DFT results

Within r²SCAN+rVV10, V(110) grown on Cu₆Sn₅(100), fit 2 is found to have a work of separation of 3.21 J/m2, a closest atomic contact across the interface of 2.49 angstrom and a V_CPD of 0.580 eV.
Y₄NiPd₃ (space group Pmm2, No. 25) was studied in r2SCAN, where its enthalpy of formation equals -0.77 eV per atom.
Within band alignment in G0W0 (on r²SCAN's bands), a (100)-oriented AlAs₃O₆ surface (space group Cmc2₁, No. 36) (remark: the crystal distorts in a learned potential) is found to have a surface ionisation potential of the most stable crystal face from one-shot GW of 8.58 eV and a surface EA (G0W0) of 3.03 eV.
Dilute B_Si in CoNiSi₄ (space group P4/mmm, No. 123) was studied in r2SCAN, where its dissolution energy at saturation equals 1.57 eV and its relaxation volume ΔV_rel equals -5.7 Å³ per solute atom.
Bi₂Ge₂S₅ (space group P3̄m1, No. 164) was studied in r²SCAN+rVV10, where its splitting between the lowest and next conduction bands at the conduction band minimum equals 0.87 eV, its smallest energy separation to the next band among states near the valence band maximum equals 0.51 eV, its mh* along the lightest direction equals 0.35 m0, its maximum eigenvalue of the hole effective-mass tensor equals 0.60 m0, its absolute VBM offset between spin channels equals 0.00 eV and its splitting between the top two valence bands at the VBM equals 1.52 eV.
Within PBEsol + SOC, HfTi2N (space group Cmmm) is found to have an electron-phonon resistivity at 300 K of 19.0 micro-ohm cm.
Within r²SCAN+rVV10 with HSE06 band edges, Te_Se in ZnIn₂TeSe₃ (space group P1, No. 1) (under growth conditions most conducive to the defect, on the 1a site at (0.65, 0.62, 0.75)) is found to have an E_form at the VBM (q = +2) of 0.59 eV, an E_form at the VBM (q = +1) of 0.44 eV and an E_form at the VBM (q = 0) of 0.05 eV.
the NaTa₀.₂₅Sb₀.₇₅O₃/PbTiO₃ interface grown on NdGaO₃(001) was studied in a dielectric-dependent hybrid + SOC (remark: this method failed a lab check: barrier for electrons), where its conduction band step from NaTa₀.₂₅Sb₀.₇₅O₃ to PbTiO₃ equals -0.205 eV.
Within HSE06, RbLiNbBr₆ (space group P3̄1c, No. 163) is found to have a theoretical direct band gap of 1.57 eV.
N-type conduction in SrAg₂Te₂ (space group P3̄m1, No. 164) was studied in r²SCAN + SOC, where its S (600 K, doping 1e+18 cm⁻³) equals -340 μV K⁻¹, its S (600 K, doping 1e+19 cm⁻³) equals -160 μV K⁻¹ and its S (600 K, doping 1e+20 cm⁻³) equals -57 μV K⁻¹.
Rb3CaF6 (space group P-1) was studied in HSE06, where its size of the largest magnetic moment inside any fluorine atomic sphere equals 0.48 Bohr magnetons.
BaYAuTe₃ (space group Pnma, No. 62) was studied in r²SCAN+rVV10 shifted to the HSE06 gap, where its zero-frequency electronic refractive index equals 2.98, its high-frequency dielectric constant equals 8.88, its refractive index at 589 nm equals 3.49, its static electronic birefringence equals 0.081, its birefringence at a wavelength of 589 nm equals 0.106 and its photon energy at which the direct absorption coefficient reaches 1 μm⁻¹ equals 1.82 eV.
Within r2SCAN, KSbSe₂ (space group P1̄, No. 2) is found to have an enthalpy of formation of -0.82 eV per atom.
Within r²SCAN-L, Re₃Ru₅ (space group P6̄m2, No. 187) is found to have a density of electronic states g(E) within roughly 0.2 eV on either side of the Fermi level of 0.743 states/eV per atom.
Within r²SCAN+rVV10, MnInTiTe₃ (space group P2₁/m, No. 11) is found to have a conduction-band effective mass of 1.30 m0.
orthorhombic Ca₂Si was studied in r2SCAN, where its frequency ω of the strongest infrared-active mode equals 192 cm⁻¹, its intensity of the strongest IR band equals 495 km/mol, its sum of infrared (IR) band intensities equals 2135 km/mol and its highest polar LO phonon frequency equals 303 cm⁻¹.
ZnInAlSe4 (space group I-4) was studied in r²SCAN+rVV10, where its phonon free energy Fph(50 K) equals 31 meV/atom, its phonon free energy Fph(100 K) equals 26 meV/atom, its phonon free energy Fph(200 K) equals 5 meV/atom, its phonon free energy Fph(298 K) equals -27 meV/atom, its phonon free energy Fph(600 K) equals -168 meV/atom and its phonon free energy Fph(1000 K) equals -413 meV/atom.
Within HSE06 + SOC, electrons in InAl2Sb3 (space group Cc) is found to have a S (600 K, doping 1e+18 cm⁻³) of -593 μV K⁻¹, a S (600 K, doping 1e+19 cm⁻³) of -396 μV K⁻¹, a S (600 K, doping 1e+20 cm⁻³) of -215 μV K⁻¹ and a S (600 K, doping 1e+21 cm⁻³) of -88 μV K⁻¹.
Within r2SCAN, NaSrCdF₆ (space group P312, No. 149) is found to have a theoretical band gap in the semiconducting spin channel of 6.55 eV.
Within r²SCAN and r²SCAN+rVV10, WMo3Se8 (space group P-6m2) is found to have a largest linear electro-optic coefficient of 0.09 pm/V, a maximum electro-optic figure of merit n³r of 5.46 pm/V and a max. EO figure of merit n³r/εr (εr parallel to the field) of 0.35 pm/V.
CdGa₂Te₂Se₂ (space group C2, No. 5) was studied in r²SCAN+rVV10, where its theoretical V(∂Eg^dir/∂V) equals -2.18 eV and its bulk modulus −V(∂P/∂V) equals 37.2 GPa.
KBaSbS₄ (space group P2₁/m, No. 11) was studied in HSE06, where its theoretical direct band gap equals 2.94 eV, its theoretical SOC-corrected band gap equals 2.94 eV and its theoretical Eg^dir (with SOC) equals 2.94 eV.
spinel ZnFe₂O₄ was studied in HSE06+D3, where its aggregate shear modulus equals 78.9 GPa, its isotropic Young's modulus equals 208 GPa, its ν (polycrystalline) equals 0.320, its elastic tensor component C11 equals 265 GPa, its elastic tensor component C12 equals 157 GPa and its elastic tensor component C13 equals 157 GPa. Measurements on ZnFe2O4 (Fd-3m) find a shear modulus of 62.5 GPa (single crystal, Hill average of ultrasonic elastic constants of Watanabe et al.), a C11 of 233.8 GPa (single crystal, 0 K, ultrasound velocity) and a C12 of 148.4 GPa (ultrasonic phase comparison).
Within r²SCAN+rVV10, LaSn₃(110) grown on AlAs(110) (remark: this method failed a lab check: work of separation) is found to have a work of separation of 0.99 J/m2.